Sr2Cu2TeO6Br2 [P21/c]
functional: r2SCAN
lattice vibrational entropy at 50 K: 43 J/(mol K)
lattice vibrational entropy at 100 K: 118 J/(mol K)
lattice vibrational entropy at 200 K: 246 J/(mol K)
lattice vibrational entropy at 298 K: 344 J/(mol K)
lattice vibrational entropy at 600 K: 547 J/(mol K)
lattice vibrational entropy at 1000 K: 707 J/(mol K)

L10 CoNi
functional: PBEsol+DMFT
electronic specific heat coefficient: 40.70 mJ/(mol K²)

Y4ZrCu5 [P4/mmm]
functional: r2SCAN
hull distance: 39 meV atom⁻¹
cohesive energy: 4.35 eV/atom
density of states at the Fermi energy: 0.65 per eV per atom
γ_bare: 15.4 mJ/(mol K²)
volumetric mass density: 6.33 g/cm^3

CaAlSiH [P3m1]
functional: r2SCAN
lattice vibrational entropy at 50 K: 5.2 J/(mol K)
lattice vibrational entropy at 100 K: 22.4 J/(mol K)
lattice vibrational entropy at 200 K: 56.4 J/(mol K)
lattice vibrational entropy at 298 K: 82.8 J/(mol K)
lattice vibrational entropy at 600 K: 139.6 J/(mol K)
lattice vibrational entropy at 1000 K: 186.8 J/(mol K)

ZrFe4Si2 [Pnnm]
functional: r2SCAN
hull distance: 19 meV atom⁻¹
cohesive energy: 5.22 eV/atom
density of states at the Fermi energy: 0.53 per eV per atom
γ_bare: 8.82 mJ/(mol K²)
volumetric mass density: 6.55 g/cm^3
experimental value: ZrFe4Si2 (P42/mnm): density 6.63 g/cm³

Ti6O [P-31c]
functional: PBEsol+DMFT
electronic specific heat coefficient: 11.977 mJ/(mol K²)

Zr2Ru3Si4 [C2/c]
functional: r2SCAN
hull distance: 0.0 meV atom⁻¹
cohesive energy: 6.35 eV/atom
density of states at the Fermi energy: 0.31 per eV per atom
γ_bare: 6.57 mJ/(mol K²)
volumetric mass density: 7.44 g/cm^3
experimental value: Sommerfeld coefficient 13.14 mJ/(mol K²) (with about 10% of impurities by volume, from 6 to 10 K, from the heat capacity, on a polycrystal)

WFe4Pt5 [P4/mmm]
functional: r2SCAN
hull distance: 11 meV atom⁻¹
cohesive energy: 5.82 eV/atom
density of states at the Fermi energy: 0.57 per eV per atom
γ_bare: 13.4 mJ/(mol K²)
volumetric mass density: 16.16 g/cm^3
ΔHf (incl. SOC): -0.299 eV/atom